Simulation summary

Q: What does HSE give for DyBi₂O₄Cl [P4/mmm, no. 123] (remark: 4f levels left out)?
A: The calculated VBM–CBM gap is 2.41 eV.

Q: What does r²SCAN give for the point defect Cu(Si) in D03 Fe₃Si (1 in 8)?
A: The DOS within ~0.4 eV of EF is 0.783 states/eV per atom, the electron spin polarization in an energy window around EF is -47.08 %, the total spin magnetic moment of the cell is 54.1 μ_B and the largest local magnetic moment (spin contribution) is 2.636 μ_B.

Q: What does AMSET in r²SCAN give for c-BN (temperature: 300, carriers: holes, doping: 19)?
A: The AMSET hole drift mobility at room temperature is 423 cm²/(V s), the Seebeck coefficient calculated with AMSET at room temperature and a hole concentration of 10¹⁹ cm⁻³ is 420 μV/K and the AMSET power factor S²σ at optimal hole doping at room temperature is 45.4 μW/(cm K²).
When it is measured, the hole mobility is 500 cm²/(V s) (cubic, 300 K).

Q: What does r²SCAN+U give for BaYb₂CuO₅ [Pnma, no. 62] (remark: One compound that might be among its lowest competing phases, Ba4YbCu3O9 (from the Materials Project, space group Pm-3n, with 34 atoms in its primitive cell), went uncalculated, so the energy above the hull may be too low)?
A: The E above hull is 0.0 meV per atom.

Task: estimate the r²SCAN+rVV10 result for Pb(111) on Si2N2O(110) (sinoite structure) (remark: this method failed its lab check).
Answer: ideal work of separation 0.86 J/m² and adhesion energy Wad (capped at twice the metal's surface energy) 0.86 J/m²

Q: What does r²SCAN give for Na₁₄Cd₂O₉ [P3̄, no. 147]?
A: The Cd 4d PDOS per atom integrated over occupied states is 10, the DOS-weighted average of E − E_VBM over occupied Cd 4d states is -6.43 eV, the O 2p PDOS per atom integrated over occupied states is 5.4 and the DOS-weighted average of E − E_VBM over occupied O 2p states is -0.72 eV.

Task: estimate the r²SCAN result for YRu₂RhGa₄ [R3̄m, no. 166].
Answer: shear modulus 62.5 GPa, Young modulus 162 GPa, Poisson's ratio ν 0.30, crystal density 8.64 g/cc, bulk modulus 128 GPa and universal anisotropy index A^U 1.8

Task: estimate the r²SCAN result for Ca₂YW₂O₈(AsO₄) [I4₁/a, no. 88].
Answer: main component Vzz of the EFG tensor at Ca -1.57 ×10²¹ V/m², Ca quadrupolar asymmetry parameter ηQ 0.70, abs(CQ) for Ca 1.55 MHz, maximum calcium nuclear quadrupole resonance (NQR) frequency 0.315 MHz, main component Vzz of the EFG tensor at Y -6.94 ×10²¹ V/m² and Y quadrupolar asymmetry parameter ηQ 0.00